Simulation summary

Zr3IrPd2 (Cmmm) by r2SCAN → λ at the reflectance dip 400 nm, reflectivity at the dip wavelength 37 %
Mn2Te3 (manganese telluride) (P63/mcm, No. 193) by r2SCAN → Fermi-level density of states g(EF) in the presence of SOC 0.33 per eV per atom
Ti2Ta3Ge3 (titanium tantalum germanide) (P63/mcm, No. 193), neutral Ti_{Ta} center, 32-atom cell, chemical potentials of the pure elements by mBEEF (remark: doubtful: it includes the strain energy of another functional's geometry) → ΔEf -0.91 eV
Co-Ni compound Co2Ni (Pnma, No. 62) by r2SCAN → heat of formation 0.00 eV/atom
C15H17N3OS (P-1, No. 2) by HSE06 → theoretical bandgap energy 3.39 eV
HfTi2Se4 (hafnium titanium selenide) (C2/m, No. 12) by r2SCAN → 44 component of the elastic stiffness tensor in Voigt notation 47.1 GPa, 55 component of the elastic stiffness tensor in Voigt notation 39.8 GPa, 66 component of the elastic stiffness tensor in Voigt notation 49.4 GPa, 15 component of the elastic stiffness tensor in Voigt notation -1.7 GPa, 25 component of the elastic stiffness tensor in Voigt notation 13.2 GPa, 35 component of the elastic stiffness tensor in Voigt notation 17.1 GPa
ilmenite NaBiO3 (R-3) by r²SCANh → V/N 14.2 Å3/atom [lab value: volume = 14.30 Å³/atom (diffraction)]
Pd3S (palladium sulfide) (Cmcm, No. 63) by r2SCAN (remark: metallic, and in good metals electrons carry most of the heat) → electronic thermal conductivity LσT at room temperature (Wiedemann–Franz) 24 W/(m K), K/μ 2.96, longitudinal sound velocity 4.44 km s⁻¹, transverse acoustic velocity 2.14 km s⁻¹, average acoustic velocity 2.41 km s⁻¹, T_Debye 286 K, minimum lattice contribution to the thermal conductivity 0.77 W/(m K)
Ca-Pd-Au-Cd compound Ca2PdAu3Cd2 (P3m1, No. 156), in the Ca2PdAu3In2 lattice by PBEsol → elastic stiffness c33 106.0 GPa, elastic stiffness c44 25.52 GPa, Poisson's ratio (Voigt–Reuss–Hill average) 0.360, longitudinal wave velocity of the polycrystalline aggregate 3.328 km s⁻¹, transverse sound velocity vt of the polycrystalline aggregate 1.555 km s⁻¹, θD^el 188.3 K
LuVO4 (P4/nbm) by r2SCAN → bulk modulus B 164 GPa [lab value: LuVO4 (I41/amd): bulk modulus = 147 GPa (powder, high-pressure X-ray diffraction in methanol-ethanol)]
InS (indium sulfide) (Pnnm, No. 58), -1.5% (010) biaxial strain by HSE06 (remark: doubtful: the result may owe much to the strain of another method's geometry) → theoretical minimum direct band gap 2.488 eV [lab value: unstrained InS (Pnnm): smallest direct gap = 2.45 eV (single crystal, 290 K, electroreflectance)]
Ni-Zn compound Ni3Zn5 (Cmmm, No. 65) by r2SCAN → orbital-resolved DOS at EF for Ni 3d (eV⁻¹ per Ni atom) 0.59, orbital-resolved DOS at EF for Zn 3d (eV⁻¹ per Zn atom) 0.009
Al11O15N (P1, No. 1), V_{O} center, 1a site at x = 0.5, y = 1.0, z = 0.25, growth conditions giving the lowest defect formation energy by r²SCAN with HSE06 band edges (remark: further charges may be stable) → energy of defect formation with the Fermi level at the gap centre 1.40 eV
cubic BeS(100)/cubic BaO(100) interface by r²SCAN+rVV10 with HSE06 band edges → valence band offset of BeS with respect to BaO -0.954 eV, conduction band offset of BeS with respect to BaO -0.102 eV
Fr2NpS3 (francium neptunium sulfide) (C2/c, No. 15) by r²SCAN+rVV10 → magnetic moment per atom 0.50 μB per atom
Ba2LaSbO6 (Fm-3m, No. 225) by r2SCAN → elastic shear modulus 56.4 GPa, Young's modulus 148 GPa, Poisson's coefficient ν 0.31, density ρ 6.44 g/cm^3, bulk modulus (K) 131 GPa, universal anisotropy 0.94
C12H40As2Mn3N8S8 (P-1, No. 2) by r²SCAN+rVV10 → N 2p orbital occupancy per atom 4.0, centroid of the occupied N 2p PDOS (E_VBM = 0) -6.51 eV, H 1s orbital occupancy per atom 0.6, centroid of the occupied H 1s PDOS (E_VBM = 0) -6.79 eV, Mn 3d orbital occupancy per atom 5.2, centroid of the occupied Mn 3d PDOS (E_VBM = 0) -2.62 eV
ordered Ga0.2Al0.8P0.8As0.2 (Cm, No. 8) by HSE06 → heat of formation -0.67 eV/atom
LaSnSb (Cmcm) by r²SCAN+rVV10 → intensity reflection coefficient at 450 nm 52 %, intensity reflection coefficient at 550 nm 59 %, intensity reflection coefficient at 633 nm 58 %, intensity reflection coefficient at 650 nm 57 %
LaSc3(BO3)4 (C2/c), at 300 K by r2SCAN → κ_lat 3.0 W/(m K), isotopically pure lattice thermal conductivity 3.1 W/(m K), lattice thermal conductivity at a grain size of 100 nm 2.7 W/(m K), phonon thermal diffusivity 1.3 mm²/s, isochoric heat capacity Cv 2.38 MJ/(m³ K), Cv-weighted anharmonic phonon linewidth as % of frequency 2.0 [lab value: thermal conductivity = 3.2 W/(m K) (monoclinic, single crystal, 300 K, undoped)]
SrSeS2 (P-421m), (100) surface by r²SCAN+rVV10 → valence band maximum below the vacuum level 5.72 eV
Ni2ZnGe (Fm-3m), neutral Ni vacancy, Ni-rich by r2SCAN → ΔEf -0.02 eV
Ca-Mg-Ag compound CaMg4Ag (Pmma, No. 51) by r2SCAN → orbital-resolved DOS at EF for Ca 3d (eV⁻¹ per Ca atom) 0.68, orbital-resolved DOS at EF for Ag 4d (eV⁻¹ per Ag atom) 0.022
CaCuAgSi2 (I-4m2) by r2SCAN → theoretical bandgap energy 0.00 eV
Mg2GaSbN4 (Pmn21), Si on Sb's site by r²SCAN with HSE06 band edges (remark: further charges may be stable) → PL FWHM (300 K, electron capture, initial charge 0) 0.49 eV
TiMnCu4Al2 (P4/mmm) by r2SCAN → average volume of titanium atoms by Bader partitioning 10.0 Å3, average volume of manganese atoms by Bader partitioning 11.8 Å3, average volume of copper atoms by Bader partitioning 16.5 Å3, average volume of aluminum atoms by Bader partitioning 8.9 Å3
Zr-Au-Ag compound ZrAuAg (I4mm, No. 107) by RPA@r²SCAN → heat of formation -0.34 eV/atom
AsO2 (P21/m, No. 11) by r²SCAN+rVV10 → conduction-band effective mass 0.77 mₑ
Sr3Sc2IrO9 (strontium scandium iridium oxide) (P-3m1, No. 164) by r2SCAN → V/N 13.1 Å3/atom
Na2MnHfTe4 (P2/m) by r²SCAN+rVV10 → ΔE to next VB (same spin) 0.20 eV
Nb4MoFe (P4/mmm) by r2SCAN → bulk modulus B 189 GPa
In2B (indium boride) (P21/m, No. 11) by r2SCAN → V/N 20.4 Å3/atom